Calculated properties

Calculations on NiAm6Si2S14 (P3) with r2SCAN meta-GGA yield an E above hull of 0.0 meV atom⁻¹, a crystal binding energy relative to isolated atoms of 4.57 eV/atom, a density of states at the Fermi energy of 0.34 per eV per atom, a bare Sommerfeld coefficient of 18.6 mJ/(mol K²), a density of 6.77 g/cm³ and a ΔE_f with SOC of -1.599 eV/atom.
Calculations on dreyerite (bismuth vanadate) (BiVO4) with DFT (PBEsol) yield a lowest optical-branch frequency at the BZ center (negative for an imaginary mode) of 71.01 cm-1, an average linear thermal expansion coefficient at room temperature of 6.921 10⁻⁶/K, an α_⊥c(300 K) of 4.232 10⁻⁶/K, a linear thermal expansion coefficient parallel to the c axis at room temperature of 12.30 10⁻⁶/K, a macroscopic Grüneisen parameter at room temperature of 1.087 and a C_p at room temperature of 117.18 J/(mol K). In the lab, BiVO4 (monoclinic, C2/c) shows a linear thermal expansion coefficient of 4.664 10⁻⁶/K (ceramic, 298 to 508 K, dilatometry).
Calculations on Hf4PdGa (I422) with r2SCAN meta-GGA yield an E above hull of 54 meV atom⁻¹, a crystal binding energy relative to isolated atoms of 5.83 eV/atom, a density of states at the Fermi energy of 0.84 per eV per atom, a bare Sommerfeld coefficient of 11.88 mJ/(mol K²), a density of 12.61 g/cm³ and a ΔE_f with SOC of -0.438 eV/atom.
Calculations on lead titanate (PbTiO3) (P21/m) with r2SCAN meta-GGA yield a lowest optical-branch frequency at the BZ center (negative for an imaginary mode) of 45.47 cm-1, an average linear thermal expansion coefficient at room temperature of 13.80 10⁻⁶/K, a macroscopic Grüneisen parameter at room temperature of 0.853, a C_p at room temperature of 99.90 J/(mol K) and an absolute entropy at 298.15 K of 124.90 J/(mol K). In experiments on PbTiO3 (P4mm), the heat capacity is 104.4 J/(mol K) (298 K). In experiments on PbTiO3 (macedonite, P4mm), the standard entropy is 111.9 J/(mol K) (298.15 K). In experiments on PbTiO3 (P4mm), the linear thermal expansion coefficient is -6.63 10⁻⁶/K (298 to 763 K, mean coefficient of the unit-cell volume).
Calculations on Ca3Cu2Sn3 (Cmcm) with r2SCAN meta-GGA yield an E above hull of 14 meV atom⁻¹, a crystal binding energy relative to isolated atoms of 3.53 eV/atom, a density of states at the Fermi energy of 0.35 per eV per atom, a bare Sommerfeld coefficient of 6.64 mJ/(mol K²), a density of 5.20 g/cm³ and a ΔE_f with SOC of -0.551 eV/atom.
Calculations on Mo2IrNi (P4/mmm) with DFT (PBEsol) yield a lowest optical-branch frequency at the BZ center (negative for an imaginary mode) of 148.3 cm-1, an average linear thermal expansion coefficient at room temperature of 7.023 10⁻⁶/K, a macroscopic Grüneisen parameter at room temperature of 2.184, a C_p at room temperature of 96.96 J/(mol K) and an absolute entropy at 298.15 K of 124.96 J/(mol K).
Calculations on NdTiGe (P4/nmm) with PBEsol+DMFT at 600 K with a fixed double counting (remark: 4f levels left out) yield a magnetic-ion contribution to the states at the poorer edge of the DMFT gap (0 if there is no gap or a wide band sets it) of 0.00 % and an electronic heat capacity coefficient by DMFT of 14.67 mJ/(mol K²).
With PBEsol+DMFT, we obtain for Hf2Pt2Co2ZnGa (P-4m2) (+1.5% uniaxial strain along [110]) a γ_el of 48.208 mJ/(mol K²).
Calculations on BaSr4Nb5O15 (P4/mmm) with r2SCAN meta-GGA yield an E above hull of 2 meV atom⁻¹, a crystal binding energy relative to isolated atoms of 6.46 eV/atom, a density of states at the Fermi energy of 0.24 per eV per atom, a bare Sommerfeld coefficient of 14.0 mJ/(mol K²) and a density of 5.96 g/cm³.
Calculations on Co6SiGe2 (P-62m) with PBEsol+DMFT yield a γ_el of 70.101 mJ/(mol K²).
Calculations on La4Au (I4/mmm) with r2SCAN meta-GGA yield an E above hull of 13 meV atom⁻¹, a crystal binding energy relative to isolated atoms of 4.20 eV/atom, a density of states at the Fermi energy of 0.98 per eV per atom, a bare Sommerfeld coefficient of 11.55 mJ/(mol K²), a density of 7.37 g/cm³ and a ΔE_f with SOC of -0.373 eV/atom.
Calculations on Fe5Co3 (Cmmm) with r2SCAN meta-GGA yield an E above hull of 0.0 meV atom⁻¹, a crystal binding energy relative to isolated atoms of 4.87 eV/atom, a density of states at the Fermi energy of 0.27 per eV per atom, a bare Sommerfeld coefficient of 5.04 mJ/(mol K²) and a density of 8.30 g/cm³.
With r2SCAN meta-GGA, we obtain for TaCoB3 (Cmcm) an E above hull of 25 meV atom⁻¹, a crystal binding energy relative to isolated atoms of 6.80 eV/atom, a density of states at the Fermi energy of 0.24 per eV per atom, a bare Sommerfeld coefficient of 2.80 mJ/(mol K²), a density of 10.52 g/cm³ and a ΔE_f with SOC of -0.542 eV/atom.
With PBEsol+DMFT, we obtain for Y2RuCo3 (R-3m) (lattice parameters set to Sc2RuCo3 values) a γ_el of 27.078 mJ/(mol K²).
With r2SCAN meta-GGA, we obtain for Ta6PtSn (Pm-3) an E above hull of 58 meV atom⁻¹, a crystal binding energy relative to isolated atoms of 7.30 eV/atom, a density of states at the Fermi energy of 1.26 per eV per atom, a bare Sommerfeld coefficient of 23.84 mJ/(mol K²), a density of 16.25 g/cm³ and a ΔE_f with SOC of -0.239 eV/atom.
With r2SCAN+rVV10, we obtain for RbBeI3 (C2/m) an isochoric heat capacity C_V at T = 50 K of 74.5 J/(mol K), an isochoric heat capacity C_V at T = 100 K of 94.5 J/(mol K), an isochoric heat capacity C_V at T = 200 K of 110.0 J/(mol K), an isochoric heat capacity C_V at T = 298 K of 116.5 J/(mol K), an isochoric heat capacity C_V at T = 600 K of 122.5 J/(mol K) and an isochoric heat capacity C_V at T = 1000 K of 124.0 J/(mol K).